Calculated properties

formula; symmetry; system; measured; functional; remark; result
Th₄Si₃Te₂; P-3m1; -; -; DFT-PBEsol; -; V/N 26 A^3/atom
IrF₅; C222₁; -; -; DFT-r2SCAN; -; enthalpy of formation -1.6 eV/atom
PdHfTe₂; P3m1; -; -; r²SCAN, of the electrons alone, at long wavelengths; -; "optical anisotropy Δn 0.714; refractive index n 3.328"
antifluorite K₂PtCl₆; -; -; -; HSE06 under pressure (with r²SCAN+rVV10's cells and pressures); -; "HSE06 band gap volume deformation potential 2.05 eV; change in the lowest direct HSE06 energy gap per unit volumetric strain 2.05 eV"
C; Fd-3m; (001)-plane biaxial strain: -2%; unstrained C (diamond, Fd-3m): band gap = 5.48 eV (0 K); DFT-PBE; -; theoretical band gap 3.9 eV
Ag/Pd(100) grown at 400 K with a flux of 100 ML s⁻¹; -; -; -; PBE barriers and bonds in kinetic Monte Carlo; -; "log₁₀(N_isl/cm⁻²) 12.73; bare seed fraction at 1 ML 9.84 %"
Mn2(CN2)N; R-3m; -; -; DFT-r2SCAN; -; net magnetization 0.0 μ_B/atom
CaCdGe; P-62m; -; -; DFT-r2SCAN; -; V/N 23 A^3/atom
KAgCl₂F; P4/mmm; -; -; DFT-r2SCAN; -; theoretical band gap 0.0 eV
orthorhombic SnSe; Pnma; two-dimensional crystal, number of layers: 2; -; rev-vdW-DF2; doubtful; cleavage energy 0.5 J/m²
wurtzite AgBr; -; -; AgBr (Fm-3m): volume = 24.04 Å³/atom (diffraction); DFT-PBEsol; -; V/N 29 A^3/atom
TiWMoNi; F-43m; -; -; MACE-MPA-0 (machine-learned potential); -; "speed of sound (longitudinal, polycrystalline) 5.220 km s⁻¹; polycrystalline shear wave velocity 2.396 km s⁻¹; Debye temperature (elastic) 328.7 K"
In₂AlAs₃; P-3m1; -; -; PET-OMAD-S (machine-learned potential); without LO-TO splitting; highest optical phonon frequency at Γ 207 cm-1
GaAl2N3; I4/mmm; -; GaAl2N3 (alloy, P63mc): band gap = 4.87 eV (film, optical transmittance and reflectance); GW (G0W0 from PBE); -; theoretical band gap 4.0 eV
Pb2TeI2; P-3m1; -; -; vdW-DF3-opt2; -; V/N 39 A^3/atom
Zr3InC; Pm-3m; -; -; DFT-r2SCAN; -; V/N 19 A^3/atom
RbAuTe; P63/mmc; -; volume = 32.81 Å³/atom (diffraction); DFT (LDA); -; V/N 31 A^3/atom
Sr defect in 7e16 cm⁻³ doped Ga₂₁In₁₅N₃₆ of thickness 1000 nm; -; -; -; VASP (HSE06 on PBE+U geometries); -; "trap energy ET − EV 0.7757 eV; open-circuit voltage 1.33 V; log₁₀ of the dark current density J_dark -17.5 A/cm²"
ScSi₂NbO₈; I-4m2; (110)-plane biaxial strain: -3.6%; -; DFT (LDA); -; theoretical minimum direct band gap 3.048 eV
Ag₅NiCl₁₂; P-1; -; -; r²SCAN+U; -; net magnetization 0.0 μ_B/atom
Ca₂ZnN₂; I4/mmm; (001)-plane biaxial strain: +1.6%; -; GLLB-SC; doubtful; effective mass of electrons 0.45 mₑ
Li2MgAg; Pmma; 2 + 2 superlattice; -; SevenNet-0 (machine-learned potential); -; enthalpy of formation -0.1 eV/atom
W2CoB2; Immm; (100) surface, 7.9 Å film; -; DFT-PBEsol; -; surface energy γ 4.3 J/m²
RuWN; P4/nmm; -; -; DFT-PBEsol; -; "electronic density of states near the Fermi level (within about 0.2 eV) 0.681 states/eV per atom; directionally averaged bare plasma frequency 5.928 eV; ωp (basal plane) 6.766 eV; Drude plasma energy ħω_p along the c axis 3.724 eV; orientation-averaged ρλ product 7.397 10⁻¹⁶ Ω m²; (ρλ)_ab 5.815 10⁻¹⁶ Ω m²"
HgZn₂F₆; Pnnm; -; -; DFT-r2SCAN; -; V/N 13 A^3/atom
CuFeS2; P-4m2; -; -; r²SCAN+rVV10; -; "energy separation to the next band at the valence band maximum 0.12 eV; smallest splitting between the lowest and next conduction bands near the conduction band minimum 0.18 eV; minimum energy spacing between the highest and second-highest valence bands near the band edge 0.12 eV"
half-Heusler MgPdSb; -; wavelength: 633, thickness: 10; -; DFT-PBEsol; -; "CIE a* 4; yellowness (b*) -28; CIELAB chroma C*ab 29; total solar absorptance of a smooth, flat surface 39 %; daylight transmittance at a film thickness of 10 nm 72 %; bandwidth of hyperbolic dispersion 0.00 eV"
AlBNP; P3m1; under 4 GPa; -; DFT-PBEsol; without LO-TO splitting; highest optical phonon frequency at Γ 877 cm-1
sanbornite (BaSi₂O₅); -; -; -; G0W0 with spin-orbit coupling; -; theoretical band gap 8.0 eV
sphalerite (ZnS); -; (001)-plane biaxial strain: -1.5%; unstrained ZnS (zincblende, F-43m): hole mass = 0.59 m_e (300 K); DFT-r2SCAN; -; "hole eff. mass (directional harmonic avg.) 0.400 mₑ; strain energy Es 2.569 meV/atom; average in-plane stress (tensile positive) -1.462 GPa"
Nb; Im-3m; -1% uniaxial strain along [110]; -; TPSS; -; "electronic density of states near the Fermi level (within about 0.2 eV) 1.516 states/eV per atom; mean Fermi velocity ⟨vF⟩ 5.587 10⁵ m/s"
GeBi₂S₂Te₂; R3m; -; -; DFT (LDA); -; V/N 27 A^3/atom